According to DFT-r2SCAN, NiPd3Sb2 (Cmc21) has a volume per atom of 16.8 Å^3/atom. At the DFT-r2SCAN level, La$_2$(HPO$_3$)$_3$ (Pnma, orthorhombic) shows a volume per atom of 12.6 Å^3/atom. In the lab, La2(HPO3)3 (Pnma) shows a volume of 12.57 Å³/atom (295 K, diffraction). At the DFT-PBEsol level, Ta6FeP2 (P-62m) shows a volume per atom of 15.4 Å^3/atom. At the DFT-r2SCAN level, ScPtGaSi (Amm2) shows a volume per atom of 16.1 Å^3/atom.